DFT results

r2SCAN, quasi-harmonic to first order, at constant pressure, with the electrons' part, if any run on Sc-Al compound Sc2Al (space group P63/mmc) finished: constant-pressure heat capacity Cp at room temperature computed with the r2SCAN functional = 72.0 J/(mol K)
r2SCAN, quasi-harmonic to first order, at constant pressure, with the electrons' part, if any run on spinel MgGa2O4 finished: constant-pressure heat capacity Cp at room temperature computed with the r2SCAN functional = 130.2 J/(mol K)
r2SCAN, quasi-harmonic to first order, at constant pressure, with the electrons' part, if any run on neodymium tantalum oxide (NdTaO4) (space group I222) finished: constant-pressure heat capacity Cp at room temperature computed with the r2SCAN functional = 117.0 J/(mol K) [experiment: NdTaO4 (C2/c): heat capacity = 121.4 J/(mol K) (powder, 298.15 K, adiabatic calorimetry)]
r2SCAN, quasi-harmonic to first order, at constant pressure, with the electrons' part, if any run on Sr-Mg-Zn compound Sr6Mg23Zn (space group Fm-3m) finished: constant-pressure heat capacity Cp at room temperature computed with the r2SCAN functional = 741 J/(mol K)
r2SCAN, quasi-harmonic to first order, at constant pressure, with the electrons' part, if any run on cobalt aluminum oxide (CoAlO3) (space group R3c) finished: constant-pressure heat capacity Cp at room temperature computed with the r2SCAN functional = 81.0 J/(mol K)
r2SCAN+rVV10, quasi-harmonic to first order, at constant pressure, with the electrons' part, if any run on CuScTe2 (space group P3m1) finished: constant-pressure heat capacity Cp at room temperature computed with the r2SCAN functional = 97.6 J/(mol K)
r2SCAN, quasi-harmonic to first order, at constant pressure, with the electrons' part, if any run on Eu-Ag-In compound Eu3Ag2In9 (space group Immm) finished: constant-pressure heat capacity Cp at room temperature computed with the r2SCAN functional = 360 J/(mol K)
r2SCAN, quasi-harmonic to first order, at constant pressure, with the electrons' part, if any run on Nb5Ge3B (space group P63/mcm) finished: constant-pressure heat capacity Cp at room temperature computed with the r2SCAN functional = 206.1 J/(mol K)
r2SCAN+rVV10, quasi-harmonic to first order, at constant pressure, with the electrons' part, if any run on 3R graphite (C) finished: constant-pressure heat capacity Cp at room temperature computed with the r2SCAN functional = 8.5 J/(mol K) [experiment: C (diamond, Fd-3m): heat capacity = 6.1 J/(mol K) (298.15 K)]
r2SCAN, quasi-harmonic to first order, at constant pressure, with the electrons' part, if any run on Pt2TiO6 (space group P42/mnm) finished: constant-pressure heat capacity Cp at room temperature computed with the r2SCAN functional = 161.1 J/(mol K)
r2SCAN, quasi-harmonic to first order, at constant pressure, with the electrons' part, if any run on Sc2SnC (space group P63/mmc) finished: constant-pressure heat capacity Cp at room temperature computed with the r2SCAN functional = 87.6 J/(mol K)
r2SCAN+rVV10, quasi-harmonic to first order, at constant pressure, with the electrons' part, if any run on Li-Rh-Al compound LiRhAl3 (space group Cmcm) finished: constant-pressure heat capacity Cp at room temperature computed with the r2SCAN functional = 109.5 J/(mol K)
r2SCAN, quasi-harmonic to first order, at constant pressure, with the electrons' part, if any run on SrBe2N2 (space group I4/mcm) finished: constant-pressure heat capacity Cp at room temperature computed with the r2SCAN functional = 79.0 J/(mol K)
r2SCAN+rVV10, quasi-harmonic to first order, at constant pressure, with the electrons' part, if any run on PrGeBi (space group Cmcm) finished: constant-pressure heat capacity Cp at room temperature computed with the r2SCAN functional = 75.0 J/(mol K)
r2SCAN, quasi-harmonic to first order, at constant pressure, with the electrons' part, if any run on strontium nitride (SrN2) (space group I4/mmm) finished: constant-pressure heat capacity Cp at room temperature computed with the r2SCAN functional = 62.4 J/(mol K)
r2SCAN, quasi-harmonic to first order, at constant pressure, with the electrons' part, if any run on scandium aluminum nitride (Sc4AlN3) (space group P63/mmc) finished: constant-pressure heat capacity Cp at room temperature computed with the r2SCAN functional = 161.6 J/(mol K)
r2SCAN, quasi-harmonic to first order, at constant pressure, with the electrons' part, if any run on magnesium cobalt boride (Mg2Co5B4) (space group Fmmm) finished: constant-pressure heat capacity Cp at room temperature computed with the r2SCAN functional = 219 J/(mol K)
r2SCAN+rVV10, quasi-harmonic to first order, at constant pressure, with the electrons' part, if any run on LiC6 (space group P6/mmm) finished: constant-pressure heat capacity Cp at room temperature computed with the r2SCAN functional = 78.4 J/(mol K)
r2SCAN+rVV10, quasi-harmonic to first order, at constant pressure, with the electrons' part, if any run on CaGeTe2 (space group R-3m) finished: constant-pressure heat capacity Cp at room temperature computed with the r2SCAN functional = 102.4 J/(mol K)
r2SCAN, quasi-harmonic to first order, at constant pressure, with the electrons' part, if any run on ordered Hf0.25Ti0.75N (space group Pm-3m) finished: constant-pressure heat capacity Cp at room temperature computed with the r2SCAN functional = 39.8 J/(mol K)
r2SCAN, quasi-harmonic to first order, at constant pressure, with the electrons' part, if any run on Ca2Pd3O8 (space group C2/m) finished: constant-pressure heat capacity Cp at room temperature computed with the r2SCAN functional = 244 J/(mol K)
r2SCAN, quasi-harmonic to first order, at constant pressure, with the electrons' part, if any run on Lu2Si2O7 (space group P21/c) finished: constant-pressure heat capacity Cp at room temperature computed with the r2SCAN functional = 188 J/(mol K)
r2SCAN+rVV10, quasi-harmonic to first order, at constant pressure, with the electrons' part, if any run on α-GeTe (space group R3m) finished: constant-pressure heat capacity Cp at room temperature computed with the r2SCAN functional = 49.4 J/(mol K) [experiment: heat capacity = 51.2 J/(mol K) (rhombohedral, 300 K)]
r2SCAN, quasi-harmonic to first order, at constant pressure, with the electrons' part, if any run on lanthanum zirconium oxide (La2Zr2O7) (space group Fd-3m) finished: constant-pressure heat capacity Cp at room temperature computed with the r2SCAN functional = 228 J/(mol K)